Calculations on omega-Hf with r²SCAN yield a bulk modulus of 112 GPa. Measurements on Hf (P63/mmc) find a bulk modulus of 109 GPa. With HSE, we obtain for elpasolite Cs2LiYBr6 a calculated band gap of 5.28 eV. As measured, it has a band gap of 5.7 eV. With r²SCAN, we obtain for ordered ZrSiTe0.5Se0.5 (P4mm, tetragonal) a nearest neighbours (Si–Si) of 2.57 Å, a nearest neighbours (Zr–Se) of 2.77 Å, a nearest neighbours (Zr–Si) of 2.80 Å and a nearest neighbours (Zr–Te) of 2.93 Å. Calculations on yttrium copper selenide (Y8CuSe7) (Fm-3m, cubic) with r²SCAN yield a permittivity at 633 nm (ε1) of -2.8 and a permittivity at 633 nm (ε2) of 4.7. Calculations on a (001) slab of barium copper oxide (BaCu2O2) (I41/amd, tetragonal) (a half layer of Ba termination above O) with r²SCAN yield a tensile surface stress averaged over directions of 0.4 N/m. With r2SCAN+rVV10, we obtain for AgMn2Te4 (Fd-3m) a sizes of spin moments (with spin-orbit coupling, Mn) of 3.93 μB, a sizes of spin moments (with spin-orbit coupling, Te) of 0.16 μB and a net spin moment (with spin-orbit coupling) of 7.16 μB per formula unit. Calculations on cesium barium vanadium sulfide (CsBaVS4) (Pnma, orthorhombic) with r2SCAN+rVV10 and r2SCAN yield an electron Frohlich coupling of 4.69, an electron polaron binding of 89 meV, a hole Frohlich coupling of 3.79, a hole polaron binding of 72 meV and a hole polaron mass of 4.1 m_e. Calculations on lead vanadium oxide (Pb3V2O8) (P21/c, monoclinic) with HSE yield a formation energy of -1.92 eV per atom. When it is measured, the formation enthalpy is -2374 kJ/mol (298 K). With r2SCAN+rVV10, we obtain for yttrium palladium telluride (Y2PdTe) (Cmcm, orthorhombic) a permittivity at 633 nm (ε1) of 3.2 and a permittivity at 633 nm (ε2) of 9.6. With r²SCAN, we obtain for CaMgGe2O6 (C2/c) a rms displacement at 298 K (Ca, a) of 0.092 Å, a rms displacement at 298 K (Ca, b) of 0.077 Å, a rms displacement at 298 K (Ca, c) of 0.081 Å, a rms displacement at 298 K (Mg, a) of 0.076 Å, a rms displacement at 298 K (Mg, b) of 0.076 Å and a rms displacement at 298 K (Mg, c) of 0.072 Å. With LDA, we obtain for Sr6N2BiSb (Fm-3m) a bulk modulus of 55 GPa. Calculations on Na2PdC2 (P-3m1) with r²SCAN yield a volume of 17.9 Å³ per atom. With r²SCAN, we obtain for Fe4NiPt4 (I4/mmm) a site moments (Fe) of 3.23 μB, a site moments (Ni) of 0.87 μB and a site moments (Pt) of 0.42 μB. With HSE, we obtain for ScBi2SeS3Cl (Cm, monoclinic) (-0.75% biaxial strain in the (001) plane) (remark: doubtful: a label or description may not fit the structure that was computed) a volume of 25.1 Å³ per atom. With r2SCAN+DMFT at 600 K with U = 6.6 eV, J = 0.9 eV and a fixed double counting, we obtain for C14 TiMn2 (u: 6.6, j: 0.9, double counting: fixed, bands: r2scan, kelvin: 600) a magnetic ions' share of the states at the poorer edge of the gap by DMFT, taken as 0 if there is no gap or a wide band sets it of 0.00 %. Calculations on intermetallic MgAg6Al3 (P21/m, monoclinic) with r²SCAN yield a mean energy of a set of vacancies of 0.34 eV.